With PET-OMat-S (machine-learned potential), we obtain for Rh2LaP2 (space group No. 139) a bulk elastic modulus of 98 GPa.

Calculations on Pd6Sr2As5 (space group No. 139) with r²SCAN yield a bulk elastic modulus of 98 GPa.

Calculations on Sr6Bi2O11 (space group P1) with r²SCAN yield a bulk elastic modulus of 88 GPa.

Calculations on Zn3FeTa2 (space group No. 166) with MACE-MPA-0 (machine-learned potential) (remark: not the ground state) yield a bulk elastic modulus of 164 GPa.

Calculations on Zn5Se2Te3 (space group R3m) with MACE-MPA-0+D3(BJ) (machine-learned potential) yield a bulk elastic modulus of 53 GPa.

Measurements on MnSiO3 (P21/c) find a bulk modulus of 102 GPa (clinopyroxene P21/c). Calculations on MnSiO3 (space group No. 14) with r²SCAN+rVV10 yield a bulk elastic modulus of 89 GPa.

With GGA-PBEsol, we obtain for W3Rh (space group Immm) a bulk elastic modulus of 307 GPa.

With r²SCAN+U, we obtain for InFeLa2O6 (space group No. 14) a bulk elastic modulus of 167 GPa.

Calculations on K2Hf2S5 (space group C2/m) with r²SCAN+rVV10 yield a bulk elastic modulus of 47 GPa.

As measured, HgS (P3221) has a bulk modulus of 19.4 GPa (cinnabar, powder, compressibility data). Calculations on cinnabar (HgS) with r²SCAN+rVV10 yield a bulk elastic modulus of 25 GPa.

With r²SCAN+rVV10, we obtain for Bi2ZnCa2 (space group No. 36) a bulk elastic modulus of 36 GPa.

With r²SCAN, we obtain for LaCa3P3 (space group No. 198) a bulk elastic modulus of 54 GPa.

With PET-OMat-S (machine-learned potential), we obtain for NiPtAl2 (space group Fm-3m) a bulk elastic modulus of 171 GPa.

With r²SCAN+U, we obtain for Gd7Ti8O26 (space group P1) a bulk elastic modulus of 127 GPa.

With PET-OMAD-S (machine-learned potential), we obtain for SnAl2ZnN4 (space group No. 82) a bulk elastic modulus of 168 GPa.

With r²SCAN, we obtain for AgCuRh2Sc4 (space group No. 166) a bulk elastic modulus of 119 GPa.